Computed values

When VTlTeO₆ (P312) is calculated with r2SCAN shifted to the HSE06 gap, the theoretical absorption edge offset above Eg is 1.04 eV, the E_onset (direct absorption, α = 10/μm) is 2.66 eV, the 589 nm absorption coefficient due to k-conserving transitions is 0.42 per μm and the photovoltaic efficiency limit of a 0.5 μm film from direct optical transitions is 13.0 %.

When Au₃Ag₃Ge₄Si₆P₁₂ (R3m) is calculated with r²SCAN, the volume per atom is 19 A^3/atom.

We ran r2SCAN + SOC on Ca₃P₂S₈ (P3̄m1) and found that its VB spin splitting is 0.00 meV, its spin-splitting coefficient αVB is 0.00 eV Å, its spin splitting of the conduction band is 0.00 meV and its spin-splitting parameter α of the conduction band is 0.00 eV Å.

We ran r2SCAN+rVV10 on LaSrTe₂ (P3̄m1) and found that its density of states at the Fermi level is 0.39 per eV per atom.

We ran MACE-MPA-0 (machine-learned potential) on BaO₂ (Immm) and found that its volume per atom is 19 A^3/atom. As measured, BaO2 (I4/mmm) has a volume of 16.33 Å³/atom (diffraction).

When a random mixed crystal of CuGa₀.₈₇₅Al₀.₁₂₅S₂ (I4̄2d) is calculated with HSE06, the theoretical band gap is 2.2 eV.

We ran r²SCAN on YAg6O8Cl (Fm-3m) and found that its ε2 at 3 eV excluding the intraband (Drude) term is 7.6 and its ε2 at 5 eV excluding the intraband (Drude) term is 1.7.

We ran LDA+SOC on UPd2Si2 (I4/mmm) (+1.2% biaxial strain in the (001) plane) and found that its net magnetic moment μ is 0.0 μB/atom.

We ran r2SCAN+rVV10 on Ba3PuTe4 (Cmmm) and found that its μ_Pu is 5.46 μ_B.

We ran HSE06+D3(BJ) on PtHfS₄ (P1) and found that its theoretical direct band gap is 1.790 eV.

When CuTa (P6̄m2) is calculated with LDA, the E_form is 0.3 eV atom⁻¹.

When V(Ge) in GeIrSe (P2₁) (2a site, fractional coordinates 0.15, 0, 0.13, growth limit where the defect forms most readily) is calculated with r2SCAN with HSE06 band edges (remark: further charges may be stable), the defect formation energy of the +1 charge state for EF at the valence band edge is 2.54 eV, the defect formation energy of the 0 charge state for EF at the valence band edge is 2.81 eV and the defect formation energy of the -1 charge state for EF at the valence band edge is 3.83 eV.

We ran r²SCAN on GaZnAg₂ (Imm2) and found that its bulk resistivity times mean free path along the axis where the product is largest is 10.4 ×10⁻¹⁶ Ω m².

We ran r²SCAN on La₂PbCaO₆ (R3) and found that its EFG Vzz (Ca) is 1.64 ×10²¹ V/m², its quadrupole asymmetry parameter for calcium is 0.00, its unsigned quadrupole coupling constant (QCC) of Ca is 1.62 MHz, its highest-frequency Ca NQR line is 0.346 MHz, its EFG Vzz (Pb) is 3.71 ×10²¹ V/m² and its quadrupole asymmetry parameter for lead is 0.00.

When VInPbCl₆ (P312) is calculated with r2SCAN+U+rVV10, the volume per atom is 30 A^3/atom.

We ran r2SCAN+rVV10 on tetragonal FePt(001) grown on cubic ZnS(100), coincidence cell 2 (remark: this method failed a lab check: work of separation) and found that its ideal work of separation is 2.31 J m-2.